First-principles data

- LiBeP [P4/nmm, #129]: r2SCAN energy above hull 0.0 meV/atom, cohesive energy 3.59 eV/atom, density 1.99 g/cm³ [lab value: density = 1.98 g/cm³ (anti-PbFCl type)]
- MgAl2TeSe3 [P1], at 300 K: r2SCAN+rVV10 lattice thermal conductivity 7.3 W/(m K), isotopically pure lattice thermal conductivity 7.5 W/(m K), lattice thermal conductivity in 100 nm grains 3.9 W/(m K), lattice thermal diffusivity 5.2 mm²/s, isochoric heat capacity 1.40 MJ/(m³ K), heat capacity weighted anharmonic linewidth percent of frequency 0.75
- C13H16N4O5 [Cc]: r2SCAN with spin–orbit coupling r2SCAN gap with the coupling 3.15 eV
- double perovskite Sr2ScSbO6 [P21/c, #14], conduction electrons: HSE06 with spin–orbit coupling Seebeck coefficient at 900 K (doping 1e+18 per cm³) -674 μV/K, Seebeck coefficient at 900 K (doping 1e+19 per cm³) -477 μV/K, Seebeck coefficient at 900 K (doping 1e+20 per cm³) -284 μV/K, Seebeck coefficient at 900 K (doping 1e+21 per cm³) -120 μV/K
- TeBr3 [Cm, #8], P = 2 GPa: LC-ωPBE calculated band gap 7.26 eV
- YBrCl2 [C2/m, #12]: r2SCAN+rVV10 electron mass within layers 1.1 m_e, electron density of states mass 1.3 m_e, effective density of conduction states at 300 K 3.5e+19 per cm³, distance to the next conduction band 0.30 eV, hole mass 1.8 m_e, hole mass within layers 2.5 m_e
- Y4MgZn2Ga [R-3m, #166]: r2SCAN electrons per atom (filled shells, Y 4d) 2.4, band centre from the Fermi level (filled shells, Y 4d) -1.55 eV, electrons per atom (filled shells, Zn 3d) 9.9, band centre from the Fermi level (filled shells, Zn 3d) -7.06 eV, electrons per atom (filled shells, Ga 4s) 1.2, band centre from the Fermi level (filled shells, Ga 4s) -6.29 eV
- Cr4GeS8 [F-43m]: r2SCAN energy above hull 19 meV/atom, cohesive energy 4.07 eV/atom, density 3.71 g/cm³
- tetragonal ZnGeAs2(110) on tetragonal CdSnP2(110): r2SCAN+rVV10 work of separation 1.68 J/m², shortest distance across 2.34 Å, interface dipole 0.07 eV
- MgHf2Co2Ir2Al [P-4m2, #115]: r2SCAN formation energy -0.72 eV per atom
- Ca2As [I4/mmm, #139], (101) surface plane, outermost layer a half layer of Ca, subsurface Ca and As: r2SCAN+rVV10 work function 2.54 eV
- Ba2La4Bi3N2 [I4/mmm, #139]: r2SCAN+rVV10 field gradient Vzz (Ba) -7.43 ×10²¹ V/m², field gradient's asymmetry (Ba) 0.00, quadrupole coupling size (Ba) 42.4 MHz, highest NQR line (Ba) 21.2 MHz, field gradient Vzz (La) -25.9 ×10²¹ V/m², field gradient's asymmetry (La) 0.34
- ZrTi3Ni12 [P4/mmm]: r2SCAN reflectance (450 nm) 67 %, reflectance (550 nm) 63 %, reflectance (633 nm) 69 %, reflectance (650 nm) 69 %
- Sr2AgO2F [R-3m, #166], conduction electrons: r2SCAN with spin–orbit coupling Seebeck coefficient at 600 K (doping 1e+18 per cm³) -561 μV/K, Seebeck coefficient at 600 K (doping 1e+19 per cm³) -364 μV/K, Seebeck coefficient at 600 K (doping 1e+20 per cm³) -180 μV/K, Seebeck coefficient at 600 K (doping 1e+21 per cm³) -62 μV/K
- Heusler TiCo2Sn [Fm-3m]: PET-OMat-S (machine-learned potential) formation energy -0.38 eV per atom [lab value: formation enthalpy = -154 kJ/mol, or -0.398 eV/atom (powder, 298 K, high-temperature direct synthesis calorimetry)]
- SrPd3Si2 [P6/mmm, #191]: r2SCAN interband ε2 (3 eV) 6.2, interband ε2 (5 eV) 5.7